Simulation summary

- rock-salt YS in Fm3̄m, no. 225, +1.6% biaxial strain in the (001) plane: PET-OMAD-S (machine-learned potential) volume per atom 20.9 Å³ per atom; vs measured: unstrained YS (Fm-3m): volume = 20.65 Å³/atom (diffraction)
- Li₂NbBiO₆ in R3̄, no. 148: DFT (PBEsol) directionally averaged hole effective mass (harmonic mean) 2.033 m₀, G_VRH 77.20 GPa, isotropic Young's modulus in the Voigt–Reuss–Hill (VRH) scheme 192.7 GPa, elastic tensor component C11 227.9 GPa, elastic tensor component C12 56.38 GPa
- molybdite (MoO₃): r2SCAN+rVV10 mass density 4.83 g/cm^3, ΔE vs. competing phases 24 meV/atom, energy of cohesion 5.71 eV/atom; vs measured: density = 4.7 g/cm³ (given as relative density), cohesive energy = 2136 kJ/mol (orthorhombic, atomization energy at 0 K)
- hexagonal MgB₂, -1.5% uniaxial strain along [11-20]: DFT (PBEsol) volume per atom 9.4 Å³ per atom; vs measured: unstrained MgB2 (P6/mmm): volume = 9.68 Å³/atom (diffraction)
- B1 PbS, +3% biaxial strain in the (111) plane: PW91 E_strained − E_unstrained 11.44 meV/atom, average in-plane stress (σ_xx + σ_yy)/2 (tensile > 0) 2.249 GPa
- LiNbO₂F₂ in I4̄m2, no. 119: r2SCAN+rVV10 mass density 3.96 g/cm^3, ΔE vs. competing phases 41 meV/atom, energy of cohesion 5.75 eV/atom
- ceria (CeO₂): DFT (r2SCAN) (remark: doubtful) CBM effective mass 3.27 m₀
- YbMgSc₂O₅ in Cmcm, no. 63: DFT (PBE) magnetization M 0.00 μB/atom